{"compound": "A-site-ordered perovskite Cu3Mn4O12Pr", "method": "r²SCAN+U", "E_above_hull [meV/atom]": 0.0, "electronic DOS g(EF) [per eV per atom]": 0.15, "bare linear specific-heat coefficient γb [mJ/(mol K²)]": 6.8, "ρ_calc [g cm⁻³]": 6.32, "non-4f contribution to the total magnetic moment [μB per formula unit]": 10.00}
{"compound": "CCr2Ga MAX phase", "experimental value": "Sommerfeld coefficient 20.248 mJ/(mol K²) (Cr2AlC type, specific heat)", "method": "PBEsol+DMFT", "electronic specific heat coefficient Cel/T [mJ/(mol K²)]": 10.768}
{"compound": "HfFe4Al", "space_group": "F-43m", "method": "r2SCAN", "E_above_hull [meV/atom]": 45, "cohesive energy per atom [eV per atom]": 4.97, "electronic DOS g(EF) [per eV per atom]": 0.71, "bare linear specific-heat coefficient γb [mJ/(mol K²)]": 10.02, "ρ_calc [g cm⁻³]": 8.88, "formation energy with SOC [eV per atom]": -0.199}
{"compound": "Nb5Mn4Co", "space_group": "P4/mmm", "method": "PBEsol+DMFT", "electronic specific heat coefficient Cel/T [mJ/(mol K²)]": 34.03}
{"compound": "GeMg2O4", "space_group": "Fd-3m, no. 227", "method": "r2SCAN", "vib. entropy (50 K) [J/(mol K)]": 2.1, "vib. entropy (100 K) [J/(mol K)]": 13.3, "vib. entropy (200 K) [J/(mol K)]": 53.9, "vib. entropy (298 K) [J/(mol K)]": 96.6, "vib. entropy (600 K) [J/(mol K)]": 196.7, "vib. entropy (1000 K) [J/(mol K)]": 280.7}
{"compound": "RbO2H2F", "space_group": "P-421m", "method": "r2SCAN", "constant-volume heat capacity (Cv, 50 K) [J/(mol K)]": 36.0, "constant-volume heat capacity (Cv, 100 K) [J/(mol K)]": 61.8, "constant-volume heat capacity (Cv, 200 K) [J/(mol K)]": 81.6, "constant-volume heat capacity (Cv, 298 K) [J/(mol K)]": 91.8, "constant-volume heat capacity (Cv, 600 K) [J/(mol K)]": 113.4, "constant-volume heat capacity (Cv, 1000 K) [J/(mol K)]": 127.8}
{"compound": "Ni7Sc6Zn16", "space_group": "Fm-3m, no. 225", "method": "r2SCAN", "E_above_hull [meV/atom]": 5, "cohesive energy per atom [eV per atom]": 3.15, "electronic DOS g(EF) [per eV per atom]": 0.57, "bare linear specific-heat coefficient γb [mJ/(mol K²)]": 39.2, "ρ_calc [g cm⁻³]": 6.80}
{"compound": "Ba2ZnTeO6", "space_group": "Fm-3m", "method": "r2SCAN", "constant-volume heat capacity (Cv, 50 K) [J/(mol K)]": 42, "constant-volume heat capacity (Cv, 100 K) [J/(mol K)]": 102, "constant-volume heat capacity (Cv, 200 K) [J/(mol K)]": 171, "constant-volume heat capacity (Cv, 298 K) [J/(mol K)]": 204, "constant-volume heat capacity (Cv, 600 K) [J/(mol K)]": 236, "constant-volume heat capacity (Cv, 1000 K) [J/(mol K)]": 244}
{"compound": "Ni5PtSn2", "space_group": "I4/mmm, no. 139", "method": "PBEsol+DMFT", "electronic specific heat coefficient Cel/T [mJ/(mol K²)]": 12.520}
{"compound": "IrZr3", "space_group": "I-42m, no. 121", "experimental value": "Sommerfeld coefficient 17.88 mJ/(mol K²) (from the heat capacity, on a polycrystal)", "method": "r2SCAN", "E_above_hull [meV/atom]": 1, "cohesive energy per atom [eV per atom]": 6.62, "electronic DOS g(EF) [per eV per atom]": 1.00, "bare linear specific-heat coefficient γb [mJ/(mol K²)]": 9.44, "ρ_calc [g cm⁻³]": 9.30, "formation energy with SOC [eV per atom]": -0.577}
{"compound": "WMo2Cr", "space_group": "P4/mmm", "method": "PBEsol", "lowest zone-center optical phonon frequency (negative if imaginary) [cm^-1]": 147.2, "mean linear thermal expansivity at room temperature [ppm/°C]": 5.260, "basal-plane linear expansion coefficient α⊥ at room temperature [ppm/°C]": 5.590, "linear thermal expansion coefficient parallel to the c axis at room temperature [ppm/°C]": 4.598, "macroscopic Grüneisen parameter at room temperature": 1.671, "CP(T = 300 K) [J/(mol K)]": 95.16}
{"compound": "Co9Te16", "space_group": "P2/m, no. 10", "method": "r2SCAN", "E_above_hull [meV/atom]": 17, "cohesive energy per atom [eV per atom]": 3.30, "electronic DOS g(EF) [per eV per atom]": 0.38, "bare linear specific-heat coefficient γb [mJ/(mol K²)]": 22.5, "ρ_calc [g cm⁻³]": 7.65, "formation energy with SOC [eV per atom]": -0.142}
{"compound": "CuVZn3", "space_group": "C2/m, no. 12", "method": "r2SCAN", "cohesive energy per atom [eV per atom]": 2.61, "electronic DOS g(EF) [per eV per atom]": 0.38, "bare linear specific-heat coefficient γb [mJ/(mol K²)]": 4.45, "ρ_calc [g cm⁻³]": 7.67}
{"compound": "Ag2Mg3Sc", "space_group": "P63/mmc, no. 194", "method": "r2SCAN", "E_above_hull [meV/atom]": 34, "cohesive energy per atom [eV per atom]": 2.63, "electronic DOS g(EF) [per eV per atom]": 0.63, "bare linear specific-heat coefficient γb [mJ/(mol K²)]": 8.88, "ρ_calc [g cm⁻³]": 4.60}
{"compound": "Y3Cu4B4C3", "space_group": "I4/mmm", "method": "r2SCAN", "E_above_hull [meV/atom]": 47, "cohesive energy per atom [eV per atom]": 5.80, "electronic DOS g(EF) [per eV per atom]": 0.24, "bare linear specific-heat coefficient γb [mJ/(mol K²)]": 8.1, "ρ_calc [g cm⁻³]": 5.89}
{"compound": "BaCo4Pt2", "space_group": "P-3", "method": "PET-OMat, harmonic, on a structure that the potential relaxed and DFT didn't", "MLIP ratio of the top to the bottom of the first phonon gap (1 if gapless)": 1, "EZP (ML potential) [meV/atom]": 27.7, "S_vib (298 K, MLIP) [J/(mol K)]": 255.5}
{"compound": "C15 CaNi2", "space_group": "Fd-3m, no. 227", "method": "r²SCAN, quasi-harmonic to first order, at constant pressure, with the electrons' part, if any", "r2SCAN isobaric heat capacity at room temperature [J/(mol K)]": 73.8}
{"compound": "Cu3Ga2", "space_group": "C2/m, no. 12", "method": "r2SCAN", "E_above_hull [meV/atom]": 70, "cohesive energy per atom [eV per atom]": 3.52, "electronic DOS g(EF) [per eV per atom]": 0.26, "bare linear specific-heat coefficient γb [mJ/(mol K²)]": 3.10, "ρ_calc [g cm⁻³]": 8.56}
{"compound": "GaO3Y", "space_group": "R3c, no. 161", "method": "PBEsol", "average ε∞": 4.521, "mean linear thermal expansivity at room temperature [ppm/°C]": 4.785, "macroscopic Grüneisen parameter at room temperature": 0.655, "CP(T = 300 K) [J/(mol K)]": 98.95, "standard entropy at 298.15 K [J/(mol K)]": 98.90, "static refractive index n(0) averaged over directions": 2.126}
{"compound": "NZP-type CsO12P3Zr2", "method": "r2SCAN", "constant-volume heat capacity (Cv, 50 K) [J/(mol K)]": 59, "constant-volume heat capacity (Cv, 100 K) [J/(mol K)]": 137, "constant-volume heat capacity (Cv, 200 K) [J/(mol K)]": 239, "constant-volume heat capacity (Cv, 298 K) [J/(mol K)]": 301, "constant-volume heat capacity (Cv, 600 K) [J/(mol K)]": 391, "constant-volume heat capacity (Cv, 1000 K) [J/(mol K)]": 425}
{"compound": "Ca2RhSi3", "space_group": "Fmmm, no. 69", "method": "r2SCAN", "E_above_hull [meV/atom]": 77, "cohesive energy per atom [eV per atom]": 4.61, "electronic DOS g(EF) [per eV per atom]": 0.52, "bare linear specific-heat coefficient γb [mJ/(mol K²)]": 7.44, "ρ_calc [g cm⁻³]": 3.57}
{"compound": "fluorite-type PtSn2", "space_group": "Fm-3m, no. 225", "method": "r2SCAN", "vib. entropy (50 K) [J/(mol K)]": 20.1, "vib. entropy (100 K) [J/(mol K)]": 54.0, "vib. entropy (200 K) [J/(mol K)]": 99.9, "vib. entropy (298 K) [J/(mol K)]": 128.7, "vib. entropy (600 K) [J/(mol K)]": 180.3, "vib. entropy (1000 K) [J/(mol K)]": 218.1}
{"compound": "C54 TiSi2", "space_group": "Fddd", "experimental value": "Sommerfeld coefficient 3.36 mJ/(mol K²) (from 1.6 to 22 K, from the heat capacity, on a single crystal)", "method": "r²SCAN with the coupling to phonons", "r2SCAN Sommerfeld coefficient [mJ/(mol K²)]": 3.27}
{"compound": "BaSn2", "space_group": "I41/amd, no. 141", "method": "r2SCAN", "E_above_hull [meV/atom]": 68, "cohesive energy per atom [eV per atom]": 3.48, "electronic DOS g(EF) [per eV per atom]": 0.46, "bare linear specific-heat coefficient γb [mJ/(mol K²)]": 3.24, "ρ_calc [g cm⁻³]": 5.69, "formation energy with SOC [eV per atom]": -0.630}
{"compound": "F8Pd2Tl", "space_group": "C2/c, no. 15", "method": "r2SCAN", "E_above_hull [meV/atom]": 99, "cohesive energy per atom [eV per atom]": 3.13, "electronic DOS g(EF) [per eV per atom]": 0.20, "bare linear specific-heat coefficient γb [mJ/(mol K²)]": 5.2, "ρ_calc [g cm⁻³]": 5.53, "formation energy with SOC [eV per atom]": -1.546}
{"compound": "Ag4Al", "space_group": "P213, no. 198", "method": "r2SCAN", "E_above_hull [meV/atom]": 0.0, "cohesive energy per atom [eV per atom]": 3.08, "electronic DOS g(EF) [per eV per atom]": 0.25, "bare linear specific-heat coefficient γb [mJ/(mol K²)]": 2.95, "ρ_calc [g cm⁻³]": 9.02}
{"compound": "NiSi", "space_group": "Pmmn, no. 59", "experimental value": "NiSi (Pnma): Sommerfeld coefficient 1.73 mJ/(mol K²)", "method": "PBEsol+DMFT", "electronic specific heat coefficient Cel/T [mJ/(mol K²)]": 1.364}
{"compound": "Ti8CrGa2", "space_group": "Immm", "method": "r2SCAN", "E_above_hull [meV/atom]": 65, "cohesive energy per atom [eV per atom]": 4.43, "electronic DOS g(EF) [per eV per atom]": 0.73, "bare linear specific-heat coefficient γb [mJ/(mol K²)]": 18.9, "ρ_calc [g cm⁻³]": 5.29}
{"compound": "MgCdSe2", "space_group": "Cm", "method": "r²SCAN+rVV10", "constant-volume heat capacity (Cv, 50 K) [J/(mol K)]": 36.4, "constant-volume heat capacity (Cv, 100 K) [J/(mol K)]": 65.2, "constant-volume heat capacity (Cv, 200 K) [J/(mol K)]": 87.6, "constant-volume heat capacity (Cv, 298 K) [J/(mol K)]": 93.6, "constant-volume heat capacity (Cv, 600 K) [J/(mol K)]": 98.4, "constant-volume heat capacity (Cv, 1000 K) [J/(mol K)]": 99.2}
{"compound": "BiGe5La8", "space_group": "I-4, no. 82", "method": "r2SCAN", "E_above_hull [meV/atom]": 11, "cohesive energy per atom [eV per atom]": 4.79, "electronic DOS g(EF) [per eV per atom]": 0.62, "bare linear specific-heat coefficient γb [mJ/(mol K²)]": 20.4, "ρ_calc [g cm⁻³]": 6.56, "formation energy with SOC [eV per atom]": -0.992}
{"compound": "Ag3Pd7", "space_group": "C2/m, no. 12", "method": "r2SCAN", "E_above_hull [meV/atom]": 13, "cohesive energy per atom [eV per atom]": 3.76, "electronic DOS g(EF) [per eV per atom]": 0.91, "bare linear specific-heat coefficient γb [mJ/(mol K²)]": 21.6, "ρ_calc [g cm⁻³]": 11.41}
{"compound": "Sc3Ni11Ge4", "space_group": "P63/mmc", "method": "r2SCAN", "E_above_hull [meV/atom]": 55, "cohesive energy per atom [eV per atom]": 4.83, "electronic DOS g(EF) [per eV per atom]": 0.78, "bare linear specific-heat coefficient γb [mJ/(mol K²)]": 33.1, "ρ_calc [g cm⁻³]": 7.64}